Simulation summary

At the r2SCAN meta-GGA level, K3AlO3 (space group C2/m, No. 12) shows a mean atomic volume of 17.2 A^3/atom.
At the r2SCAN meta-GGA level, Al2TeO6 (space group P42/mnm) shows a mean atomic volume of 9.6 A^3/atom.
According to r2SCAN meta-GGA, CaHCl (space group P-6m2) has a mean atomic volume of 17.1 A^3/atom. Measurements on CaHCl (P4/nmm) find a volume of 16.96 Å³/atom (diffraction).
According to r2SCAN+U, K2CrO3 (space group Cmc21, No. 36) has a mean atomic volume of 18.2 A^3/atom.
At the r2SCAN+rVV10 level, AlTaO4 (space group P3121, No. 152) shows a mean atomic volume of 16.6 A^3/atom. In experiments on AlTaO4 (C2/m), the volume is 11.73 Å³/atom (diffraction).
At the r2SCAN meta-GGA level, Cs8Ta7SbF48 (space group R3, No. 146) shows a mean atomic volume of 19.4 A^3/atom.
At the r2SCAN meta-GGA level, ZnAl2Se4 (space group Pmm2) shows a mean atomic volume of 24.4 A^3/atom. As measured, ZnAl2Se4 (I-4) has a volume of 23.58 Å³/atom (diffraction).
At the PET-OMAD-S (machine-learned potential) level, HfTaN2 (space group P-6m2, No. 187) shows a mean atomic volume of 10.9 A^3/atom.
According to DFT (PBEsol), gamma-TiAl (at a pressure of 8 GPa) has a mean atomic volume of 14.9 A^3/atom.
According to r2SCAN meta-GGA, rocksalt VN has a mean atomic volume of 8.7 A^3/atom. Measurements on VN (Fm-3m) find a volume of 8.77 Å³/atom (diffraction).
According to DFT (PBEsol), WMoCuAl5 (space group P4/mmm, No. 123) has a mean atomic volume of 14.4 A^3/atom.
According to DFT (PBE), UAuP (space group P63/mmc, No. 194) has a mean atomic volume of 20.3 A^3/atom.